Simulation summary

Crystal & Space group & System & Theory & Remark & Result & experiment \\
\hline
Fe$_{3}$Ni$_{2}$Pd & Cmmm, no. 65 & - & DFT-r2SCAN & - & mean interband ε2 from 800 to 2500 nm 14 & - \\
Ag2CuAsO4 & P1 & Mg on Cu's site & r²SCAN with HSE06 band edges & further charges may be stable & transition level above valence band (+1/0) 0.99 eV; transition level below conduction band (+1/0) 0.11 eV & - \\
Hg₅SSeTe₃ & R3m, rhombohedral & - & PET-OMAD-S (machine-learned potential) & - & energy of formation -0.13 eV/atom & - \\
Mg$_{3}$MoN$_{4}$ & C2/m, no. 12 & - & r²SCAN shifted to the HSE06 gap & - & refractive index at 589 nm (along b) 2.50; refractive index at 589 nm (at 36° from a) 2.50; refractive index at 589 nm (at 36° from c) 2.57 & - \\
MgCu$_{2}$(110) on Sb$_{2}$Se$_{3}$(100) & - & - & r²SCAN+rVV10 & this method failed a lab check: work of separation & work of separation 1.52 J/m² & - \\
CuPtAgAl & F$\bar{4}$3m, no. 216 & - & DFT-r2SCAN & without LO-TO splitting & top optical phonon 233 cm-1 & - \\
Sc$_{4}$Co$_{2}$PtZn & R$\bar{3}$m, no. 166 & - & DFT-r2SCAN & - & resistivity times mean free path along worst axis 36.0 ×10⁻¹⁶ Ω m² & - \\
Ti5Rh4Cu & P4/mmm & - & DFT-r2SCAN & - & unscreened plasma energy of free electrons 4.29 eV; least unscreened plasma energy over polarisations 1.99 eV; lowest plasmon 11.78 eV; sunlight absorbed by an opaque piece 43 %; daylight through a 10 nm film 38 %; width of hyperbolic range 0.00 eV & - \\
NbWIrCu & Pmm2, no. 25 & - & DFT (LDA) & - & theoretical band gap 0.00 eV & - \\
PdCu$_{2}$Sn$_{4}$ & R$\bar{3}$m, no. 166 & - & r²SCAN+rVV10 & - & theoretical band gap 0.00 eV & - \\
CaGeBr$_{6}$ & Fm$\bar{3}$m, no. 225 & - & DFT-r2SCAN & - & energy of formation -1.08 eV/atom & - \\
Au(001)/SiC(110) (zinc blende type) interface & - & - & r²SCAN+rVV10 & this method failed its lab check & work of separation 2.27 J/m²; work of adhesion (at most twice the metal's surface energy) 2.27 J/m²; contact angle 51 degrees & Au on SiC: work of adhesion = 0.26 J/m² (1423 K, liquid metal) \\
CoC$_{8}$O$_{4}$F$_{4}$·4H$_{2}$O & P$\bar{1}$, no. 2 & - & r²SCAN+U+rVV10 & - & Curie Weiss temperature -1.3 K & - \\
zeta-Cu$_{10}$Sn$_{3}$ & P6$_{3}$/m, no. 176 & - & DFT-r2SCAN & - & states at Fermi level with spin-orbit coupling 0.22 per eV per atom & - \\
LaNb2Al4 & I4/mmm & (100) surface, 3.5 Å film & DFT-r2SCAN & - & work function 4.38 eV & - \\
FeRh$_{2}$In & P4/mmm, no. 123 & - & N12 & - & theoretical band gap 0.00 eV & - \\
Y2O3 & R-3c & - & r²SCAN shifted to the HSE06 gap & - & onset of direct absorption at 1 per μm 6.21 eV; theoretical onset above band gap 0.16 eV; onset of direct absorption at 10 per μm 6.46 eV; direct absorption at 589 nm 0.00 per μm; efficiency of an ideal solar cell 0.5 μm thick by direct absorption 0.0 % & - \\
Cd$_{2}$TeSe & P$\bar{4}$m2, no. 115 & - & G0W0@r²SCAN (with r²SCAN's spin-orbit coupling added) & - & theoretical excess of the least direct gap over the band gap by G0W0 with spin-orbit coupling 0.00 eV & - \\
LuBiPo$_{3}$ & R3m, no. 160 & temperature: 300 & r²SCAN+rVV10 & - & lattice thermal conductivity in its best direction at 300 K by the Boltzmann equation in r2SCAN 1.93 W/(m K); mean lattice thermal conductivity with one isotope of each element at 300 K by the Boltzmann equation in r2SCAN 1.57 W/(m K); share of the heat-carrying phonons' scattering that is by four-phonon collisions at 300 K by the Boltzmann equation in r2SCAN 8.2 %; free path beyond which half of the heat is carried at 300 K by the Boltzmann equation in r2SCAN 26.7 nm; lattice thermal conductivity along a at 300 K by the Boltzmann equation in r2SCAN 1.93 W/(m K); lattice thermal conductivity along b at 300 K by the Boltzmann equation in r2SCAN 1.93 W/(m K) & - \\
CsTe$_{2}$Se & P$\bar{1}$, no. 2 & - & r²SCAN+rVV10 & - & field gradient Vzz (Cs) -1.71 ×10²¹ V/m²; field gradient's asymmetry (Cs) 0.85; quadrupole coupling size (Cs) 0.142 MHz; highest NQR line (Cs) 0.028 MHz; field gradient Vzz (Se) 42.5 ×10²¹ V/m²; field gradient's asymmetry (Se) 0.31 & - \\
2H-CuAlO2 & P63/mmc & -3.6% biaxial strain in the (11-20) plane & DFT-r2SCAN & - & volume 9.4 Å³/atom & unstrained CuAlO2 (P63/mmc): volume = 9.99 Å³/atom (diffraction) \\
ZnNiTcO4 & P1 & - & r²SCAN+U & - & net moment 0.00 μB/atom & - \\
cubic BN & - & - & DFT-r2SCAN & - & static permittivity 6.9 & static permittivity = 7.1 (cubic, 300 K, IR reflectivity) \\
TaNbWMn & P4mm, no. 99 & - & DFT-r2SCAN & - & energy of formation 0.00 eV/atom & - \\